First-principles data

Crystal, Space group, System, Theory, Remark, Result, observed
D022 TaAl3, I4/mmm, -, PBE+D3, -, volume 15.4 Å³ per atom, "volume = 15.75 Å³/atom (293 K, diffraction)"
Ag2BaGeS4(100) deposited on BaO2(110), -, -, r2SCAN+rVV10, -, work of separation 0.277 J/m²; shortest distance across 3.30 Å; interface dipole 0.660 eV, -
La2MgGaS5, Cmc21, -, r2SCAN, -, volume 21.9 Å³ per atom, -
As(0001) deposited on LaMg3(100), -, -, r2SCAN+rVV10, -, work of separation 1.61 J/m²; shortest distance across 2.57 Å; contact potential 1.16 eV, -
Na2O8S2, P-1, 300 K, r2SCAN, -, frequency below which heat is carried in 100 nm grains (90%) 548 cm-1, -
"Sn(101) deposited on YAg(111), coincidence cell 4", -, -, r2SCAN+rVV10, -, work of separation 2.21 J/m²; shortest distance across 2.88 Å; contact potential 1.41 eV, -
ScRu4Sn6, I-42m, "(100) surface, 10.2 Å film", r2SCAN, -, theoretical band gap 0.00 eV, -
AlV2Te4, Fd-3m, -, HSE06, -, theoretical gap of one spin 0.60 eV, -
Al5Ir4W, P4/mmm, -, PBEsol, without LO-TO splitting, highest zone-center phonon frequency 445 cm⁻¹, -
Al8IrPd2, C2/m, -, r2SCAN, -, shear modulus 54.8 GPa; Young's modulus 144 GPa; Poisson ratio 0.31; density 5.93 g/cm³; hydrostatic bulk modulus 129 GPa; universal anisotropy index 0.52, -
Ag3Zr2, P4/nmm, -, r2SCAN, -, shear modulus 46 GPa; Young's modulus 123 GPa, -
ordered Cd0.2Zn0.8O, I4/mmm, +2% isotropic strain within the (001) plane, r2SCAN, -, theoretical band gap 0.74 eV, -
beta-Li3O4Ta, C2/c, -, r2SCAN, -, mean longitudinal polar phonon 81 meV, -
CuGaSe3Zn, Cm, "silicon-on-gallium substitution, growth conditions most conducive to defect formation", r2SCAN with HSE06 band edges, -, formation energy with Fermi level at valence band top (charge +1) 0.10 eV; formation energy with Fermi level at valence band top (charge 0) 1.27 eV; formation energy with Fermi level at valence band top (charge -1) 2.76 eV, -
GaLaPdPt, P-3m1, -, r2SCAN, -, states at the Fermi level per eV per atom of its element (La 5d) 0.53; states at the Fermi level per eV per atom of its element (La 4f) 0.082; states at the Fermi level per eV per atom of its element (Pd 4d) 0.16; states at the Fermi level per eV per atom of its element (Pt 5d) 0.15; states at the Fermi level per eV per atom of its element (Ga 4s) 0.048; states at the Fermi level per eV per atom of its element (Ga 4p) 0.56, -
Al12Mg16Y, R3m, -, r2SCAN, -, nearest neighbours (Al–Al) 2.66 Å; nearest neighbours (Mg–Al) 2.80 Å; nearest neighbours (Mg–Mg) 3.03 Å; nearest neighbours (Y–Mg) 3.08 Å, -
Sn3S4, C2/m, -, r2SCAN+rVV10, -, gap slope with pressure -93.9 meV/GPa; theoretical gap slope with log volume 3.21 eV; theoretical least direct gap slope with log volume 3.21 eV; hydrostatic bulk modulus 34.2 GPa, -
Ni2SiSr, Pmmn, -, r2SCAN, -, density 5.28 g/cm³; cohesive energy 4.45 eV/atom; states at Fermi level 0.335 per eV per atom, -
C10H13N5O4, P21, -, r2SCAN+rVV10, -, "electrons per atom (filled shells, C 2p) 2.4; band centre from the valence band top (filled shells, C 2p) -5.94 eV; electrons per atom (filled shells, H 1s) 0.6; band centre from the valence band top (filled shells, H 1s) -6.27 eV; electrons per atom (filled shells, O 2p) 4.7; band centre from the valence band top (filled shells, O 2p) -4.20 eV", -
CaIrSi, P4/nmm, -, r2SCAN, -, absorption of a small sphere in water (400 to 700 nm) 22 μm²/μm³; absorption of a small sphere in water (700 to 1350 nm) 4.8 μm²/μm³, -
Ga2Nb5Sb, I4/mcm, -, r2SCAN, -, field gradient Vzz (Ga) 4.21 ×10²¹ V/m²; field gradient's asymmetry (Ga) 0.48; quadrupole coupling size (Ga) 17.4 MHz; highest NQR line (Ga) 9.04 MHz; field gradient Vzz (Sb) 7.58 ×10²¹ V/m²; field gradient's asymmetry (Sb) 0.00, -
BrI3O4Sc4, Cm, -, BEEF-vdW, -, formation energy -2.74 eV per atom, -
Ge3La2Ni4Rh, P-4m2, -, r2SCAN, -, colour CIELAB (L*) 76; colour CIELAB (a*) 4; colour CIELAB (b*) 5; colour CIELAB (C*) 7, -
La2MgNi16, R3m, -, r2SCAN, -, elastic constant (C11) 250 GPa; elastic constant (C12) 108 GPa; elastic constant (C13) 89.7 GPa; elastic constant (C33) 273 GPa; elastic constant (C44) 58.7 GPa; elastic constant (C14) -4.1 GPa, -